- Co4CaO8 (C2/m, #12): r2SCAN with spin–orbit coupling MAE/V 0.080 MJ/m³, magnetic anisotropy energy (MAE) 0.037 meV per magnetic atom
- CoSr2O4 (Cmce, #64): r2SCAN with spin–orbit coupling MAE/V 0.0044 MJ/m³, magnetic anisotropy energy (MAE) 0.0025 meV per magnetic atom, spin-only saturation magnetization μ₀M_s 0.38 T
- Mn2Sr2O5 (Cmmm, #65): r2SCAN with spin–orbit coupling MAE/V 0.46 MJ/m³
- Y3Fe7Ni2 (R-3m): r2SCAN with spin–orbit coupling MAE/V -0.59 MJ/m³, magnetic anisotropy energy (MAE) -0.076 meV per magnetic atom, spin-only saturation magnetization μ₀M_s 1.01 T
- CrInCl6 (C2, #5): r2SCAN with spin–orbit coupling MAE/V 0.0070 MJ/m³, magnetic anisotropy energy (MAE) 0.0084 meV per magnetic atom
- Ru2Cr3V4 (P-3m1, #164): r2SCAN with spin–orbit coupling MAE/V 0.40 MJ/m³, magnetic anisotropy energy (MAE) 0.043 meV per magnetic atom
- Rh2MnMo (I4/mmm, #139): r2SCAN with spin–orbit coupling MAE/V 0.61 MJ/m³, magnetic anisotropy energy (MAE) 0.22 meV per magnetic atom
- C14 ScFe2 (P63/mmc): r2SCAN with spin–orbit coupling MAE/V 0.29 MJ/m³, magnetic anisotropy energy (MAE) 0.040 meV per magnetic atom, anisotropy field 0.81 T, magnetic hardness parameter √(K/(μ₀M_s²)) 0.67, theoretical maximum energy product 165 kJ/m³, spin-only saturation magnetization μ₀M_s 0.91 T; vs observed: net moment 0.773 μB/atom (at 4 K, from magnetisation isotherms, on a powder)
- CoMo3Zr2 (R-3m, #166): r2SCAN with spin–orbit coupling MAE/V 0.21 MJ/m³, magnetic anisotropy energy (MAE) 0.13 meV per magnetic atom
- Ni9Mg2La (R-3m, #166): r2SCAN with spin–orbit coupling MAE/V -0.035 MJ/m³, magnetic anisotropy energy (MAE) -0.0039 meV per magnetic atom, spin-only saturation magnetization μ₀M_s 0.23 T
- Ir3MnV2 (Cmmm, #65): r2SCAN with spin–orbit coupling MAE/V 10.5 MJ/m³, magnetic anisotropy energy (MAE) 1.8 meV per magnetic atom, spin-only saturation magnetization μ₀M_s 0.18 T
- MnZn2Br6 (Ibam, #72): r2SCAN with spin–orbit coupling MAE/V 0.092 MJ/m³, magnetic anisotropy energy (MAE) 0.16 meV per magnetic atom
- V4Zn5 (I4/mmm): r2SCAN with spin–orbit coupling MAE/V 0.10 MJ/m³, magnetic anisotropy energy (MAE) 0.020 meV per magnetic atom
- Co5Al3 (Cmmm): r2SCAN with spin–orbit coupling MAE/V 0.16 MJ/m³, magnetic hardness parameter √(K/(μ₀M_s²)) 0.59, theoretical maximum energy product 115 kJ/m³, spin-only saturation magnetization μ₀M_s 0.76 T
- Ga2MnNb3C2 (P3m1, #156): r2SCAN with spin–orbit coupling MAE/V 0.21 MJ/m³, magnetic hardness parameter √(K/(μ₀M_s²)) 1.60, theoretical maximum energy product 20 kJ/m³, spin-only saturation magnetization μ₀M_s 0.32 T
- VZnCaF6 (P-31c, #163): r2SCAN with spin–orbit coupling MAE/V 0.031 MJ/m³, magnetic anisotropy energy (MAE) 0.023 meV per magnetic atom, spin-only saturation magnetization μ₀M_s 0.29 T
- Pt6RhNi (P4/mmm, #123): r2SCAN with spin–orbit coupling MAE/V -3.14 MJ/m³, magnetic anisotropy energy (MAE) -1.2 meV per magnetic atom, spin-only saturation magnetization μ₀M_s 0.42 T
- NiCoZr2 (P21/m, #11): r2SCAN with spin–orbit coupling MAE/V 0.080 MJ/m³, magnetic anisotropy energy (MAE) 0.033 meV per magnetic atom
- SrMn2(PO4)2 (R-3): r2SCAN with spin–orbit coupling MAE/V 0.18 MJ/m³, magnetic anisotropy energy (MAE) 0.087 meV per magnetic atom
- MnLuRbS3 (Cmcm, #63): r2SCAN with spin–orbit coupling MAE/V 0.046 MJ/m³, magnetic anisotropy energy (MAE) 0.042 meV per magnetic atom
- PdNi4 (Immm, #71): r2SCAN with spin–orbit coupling MAE/V 0.065 MJ/m³, magnetic anisotropy energy (MAE) 0.0058 meV per magnetic atom, spin-only saturation magnetization μ₀M_s 0.67 T
- CuMnHf2 (P4/mmm, #123): r2SCAN with spin–orbit coupling MAE/V 10.5 MJ/m³, magnetic anisotropy energy (MAE) 4.5 meV per magnetic atom, anisotropy field 79 T, magnetic hardness parameter √(K/(μ₀M_s²)) 10.86, theoretical maximum energy product 22 kJ/m³, spin-only saturation magnetization μ₀M_s 0.33 T
- Co3MnSc2 (P63/mmc, #194): r2SCAN with spin–orbit coupling MAE/V 0.32 MJ/m³, magnetic anisotropy energy (MAE) 0.043 meV per magnetic atom, anisotropy field 0.92 T, magnetic hardness parameter √(K/(μ₀M_s²)) 0.73, theoretical maximum energy product 151 kJ/m³, spin-only saturation magnetization μ₀M_s 0.87 T
- SrCoAs2 (Cmcm): r2SCAN with spin–orbit coupling MAE/V 0.21 MJ/m³
- MnPb2TeO6 (Fm-3m, #225): r2SCAN with spin–orbit coupling MAE/V -0.11 MJ/m³, magnetic anisotropy energy (MAE) -0.091 meV per magnetic atom
- RuV2Ti2 (I4/mmm, #139): r2SCAN with spin–orbit coupling MAE/V 0.070 MJ/m³, magnetic anisotropy energy (MAE) 0.016 meV per magnetic atom
- AlMn6Ge (P4/mmm, #123): r2SCAN with spin–orbit coupling MAE/V -0.57 MJ/m³, magnetic anisotropy energy (MAE) -0.064 meV per magnetic atom
- Zn3Fe (P63/mmc, #194): r2SCAN with spin–orbit coupling MAE/V 0.24 MJ/m³, magnetic anisotropy energy (MAE) 0.079 meV per magnetic atom, anisotropy field 2.5 T, magnetic hardness parameter √(K/(μ₀M_s²)) 2.30, theoretical maximum energy product 11 kJ/m³, spin-only saturation magnetization μ₀M_s 0.24 T
- Pt2Rh9Fe (P4/mmm, #123): r2SCAN with spin–orbit coupling MAE/V -0.45 MJ/m³, magnetic anisotropy energy (MAE) -0.46 meV per magnetic atom, spin-only saturation magnetization μ₀M_s 0.29 T
- VSe2 (R3m, #160): r2SCAN with spin–orbit coupling MAE/V -0.95 MJ/m³, magnetic anisotropy energy (MAE) -0.36 meV per magnetic atom
- FeV3Hf2 (P63/mmc, #194): r2SCAN with spin–orbit coupling MAE/V -3.49 MJ/m³, magnetic anisotropy energy (MAE) -0.51 meV per magnetic atom
- GaCo2Ge (P4/mmm, #123): r2SCAN with spin–orbit coupling MAE/V -0.15 MJ/m³, magnetic anisotropy energy (MAE) -0.022 meV per magnetic atom, spin-only saturation magnetization μ₀M_s 0.36 T